Calculated properties

Compound	Space group	Case	observed	Functional	Average linear thermal expansion coefficient at 300 K [×10⁻⁶ K⁻¹]	Grüneisen parameter at 300 K	Cp (300 K) [J/(mol K)]	Entropy at 298.15 K [J/(mol K)]
LaYRu4Si4	Cmmm	-	-	GGA-PBEsol	6.651	1.346	225.8	268.6
ordered Na$_{0.25}$Li$_{0.75}$	Fm$\bar{3}$m, no. 225	-	-	GGA-PBEsol	44.08	0.950	24.63	33.49
B1 barium telluride (BaTe)	-	-	standard entropy 99.6 J/(mol K) (298 K)	GGA-PBEsol	14.84	1.464	50.18	100.24
cadmium oxide (CdO)	Fm$\bar{3}$m, no. 225	-	linear thermal expansion coefficient 13.4 10⁻⁶/K (NaCl type, mean coefficient on heating, labelled alpha-1000), heat capacity 43.43 J/(mol K) (B1, 298 K), standard entropy 54.8 J/(mol K) (298.15 K, evaluated compilation)	GGA-PBEsol	12.79	1.971	45.72	57.00
Mg3Sb2	C2/m	-	Mg3Sb2 (P-3m1): linear thermal expansion coefficient 22.3 10⁻⁶/K (polycrystal, 300 to 773 K, dilatometry), heat capacity 124 J/(mol K) (298 K), standard entropy 136.7 J/(mol K) (298 K)	GGA-PBEsol	16.90	1.510	121.00	189.25
rock-salt CaS	Fm-3m	at 1 GPa	CaS (Fm-3m) at ambient pressure: linear thermal expansion coefficient 14.7 10⁻⁶/K (273 to 1123 K), heat capacity 47.4 J/(mol K) (single crystal, 298 K), standard entropy 56.48 J/(mol K) (298 K)	GGA-PBE	13.38	1.470	46.92	56.54
Y4AsP3	Pm-3m	-	-	GGA-PBEsol	9.200	1.443	186.16	231.60
gallium antimonide (GaSb)	-	at a pressure of 3 GPa	GaSb (F-43m) at ambient pressure: Grüneisen parameter 0.75 (high-temperature value, thermal expansion), heat capacity 11.6 cal/(mol K) (298 K, calorimetry), standard entropy 76.1 J/(mol K) (298 K); GaSb (cubic, F-43m) at ambient pressure: linear thermal expansion coefficient 6.1 10⁻⁶/K (single crystal, 300 K)	GGA-PBEsol	3.913	0.536	47.36	75.90
La$_{4}$PSe$_{3}$	Pm$\bar{3}$m, no. 221	-	-	PET-OMAD-S (machine-learned potential)	11.42	1.754	196.32	320.48
germanium (Ge)	-	at a pressure of 6 GPa	Ge (Fd-3m) at ambient pressure: Grüneisen parameter 0.785 (295 K, from compiled thermal expansion), heat capacity 23.1 J/(mol K) (298 K); Ge (cubic, Fd-3m) at ambient pressure: linear thermal expansion coefficient 6.1 10⁻⁶/K; Ge (diamond cubic, Fd-3m) at ambient pressure: standard entropy 7.432 cal/(mol K) (298.15 K)	PET-OMAD-S (machine-learned potential)	2.826	0.433	22.85	31.83
BaHg	R$\bar{3}$m, no. 166	-	-	GGA-PBEsol	21.54	1.527	52.06	119.68
ordered YSe$_{0.75}$S$_{0.25}$	Pm$\bar{3}$m, no. 221	-	-	GGA-PBEsol	12.93	1.994	49.08	71.68